Computed values

HSE06 run on Cs4CdZnSn2 (space group C2/m) finished: calculated VBM–CBM gap = 0.83 eV
TPSS run on PtNiSi (space group P4/nmm) finished: calculated VBM–CBM gap = 0.00 eV; vs experimental value: PtNiSi (P-62m): band gap = 0 eV (metallic, no gap)
HSE06 run on BiMnSe2Br (space group C2/m) finished: calculated VBM–CBM gap = 1.98 eV
HSE06 run on In2Te (space group Fmmm) finished: calculated VBM–CBM gap = 0.00 eV